* Mg2Al2Se3Te2 (space group P-3m1): r2SCAN+D3(BJ) lowest optical phonon at the zone centre (negative if imaginary) 30.74 cm⁻¹
* RhLi₂O₂F (space group P3̄m1): r²SCAN lowest optical phonon at the zone centre (negative if imaginary) 118.4 cm⁻¹, mean electronic relative permittivity 4.659, long-wavelength refractive index (mean over directions) 2.158, birefringence (extraordinary less ordinary index) -0.650
* RbBrCl2 (space group R-3m): LDA lowest optical phonon at the zone centre (negative if imaginary) 66.58 cm⁻¹
* Sn₂In₃ (space group P3̄m1): HSE03 lowest optical phonon at the zone centre (negative if imaginary) 39.25 cm⁻¹
* ordered Mg₀.₂Cd₀.₈Te (space group I4̄m2), biaxially strained by -1% in the (001) plane: PET-OMat-S (machine-learned potential) lowest optical phonon at the zone centre (negative if imaginary) 28.05 cm⁻¹
* YZr2Co4Zn (space group R-3m): MACE-MPA-0 (machine-learned potential) (remark: doubtful: it relaxed to a cell whose proportions differ from the given one's by over 8%) lowest optical phonon at the zone centre (negative if imaginary) 95.02 cm⁻¹
* gallium chloride (GaCl₃) (space group P1̄), at a pressure of 1.5 GPa: rVV10 lowest optical phonon at the zone centre (negative if imaginary) 52.46 cm⁻¹
* c-boron nitride, biaxially strained by +0.5% in the (111) plane: r²SCAN lowest optical phonon at the zone centre (negative if imaginary) 1024 cm⁻¹, mean lattice thermal conductivity at 300 K 781.7 W/(m K), lattice thermal conductivity across the c axis at 300 K 774.0 W/(m K), lattice thermal conductivity along the c axis at 300 K 797.3 W/(m K), mean lattice thermal conductivity at 300 K with a single isotope of each element 1730 W/(m K) [expt.: unstrained BN (F-43m): thermal conductivity 760 W/(m K) (300 K); unstrained BN (cubic, F-43m): thermal conductivity 6 W/(cm K), or 600 W/(m K) (polycrystal)]